First-principles data

## Cu2ZnGaTe4 (Aem2)
LDA results
remark: doubtful: it includes the strain energy of another functional's geometry
formation energy from the elements: -0.06 eV per atom

## BiSn₁₆Cd₈Be₈P₃₁ (#1)
r2SCANh results
formation energy from the elements: -0.20 eV per atom

## HfSe₂ (hafnium(IV) selenide) (#194)
LDA results
formation energy from the elements: -1.19 eV per atom

## AlInLa (#62)
PBEsol results
formation energy from the elements: -0.49 eV per atom

## C₆H₈N₂O₂ (#2)
r2SCAN+rVV10 results
formation energy from the elements: -0.37 eV per atom

## β-silver monoiodide
PBE results
formation energy from the elements: -0.27 eV per atom
measured: formation enthalpy = -62 kJ/mol (at 298 K, from a thermochemical table)

## CePd2Sn4 (Cmcm)
r2SCAN results
formation energy from the elements: -0.59 eV per atom

## NiCoNb₂Si₂ (#166)
PBEsol results
formation energy from the elements: -0.13 eV per atom